First-principles data

We ran r2SCAN+rVV10 on Nb3SeBr7 (space group P3m1) and found that its mean atomic volume is 25.8 Å3/atom. When Ag1 O2 Pt1 (space group P2/m, monoclinic) is calculated with r2SCAN, the mean atomic volume is 13.5 Å3/atom. When Cl2 Pb2 S2 Sn1 (space group C2/m, monoclinic) is calculated with r2SCAN+rVV10, the mean atomic volume is 29.0 Å3/atom. When S1 Sn1 (space group R-3m, rhombohedral) is calculated with r2SCAN+rVV10, the mean atomic volume is 26.2 Å3/atom. Experiment gives S1 Sn1 (Pnma) a volume of 24.19 Å³/atom (diffraction).